Compound	Space group	System	experimental value	Theory	Bulk modulus [GPa]
MgHgS₂	P4̄m2	-	-	GGA-PBEsol	59
SrAlSn	P3m1	-	-	r²SCAN	42
NaOsO₃	R3̄c	-	NaOsO3 (orthorhombic perovskite, Pnma): bulk modulus = 152 GPa (synchrotron XRD compression to 41 GPa)	r²SCAN	184
GdRe₂Si₂	I4/mmm	-	-	r²SCAN	169
WRuB₂	Pmc2₁	-	-	r²SCAN	335
PuNi3-type ThFe₃	-	-	-	SevenNet-0 (machine-learned potential)	109
Ti2CO	R-3m	-	-	MACE-MPA-0 (machine-learned potential)	213
Li2Ag	P6/mmm	-	-	GGA-PBEsol	37
ZrHfN2	R-3m	on the lattice of ZrTiN2	-	PET-OMAD-S (machine-learned potential)	383
NaCl-type LaTe	-	-	bulk modulus = 60.6 GPa	LDA	67
GdFeO3-type LaTiO₃	-	-	-	r²SCAN	173
LaLu3S4	Pm-3m	-	-	GGA-PBEsol	105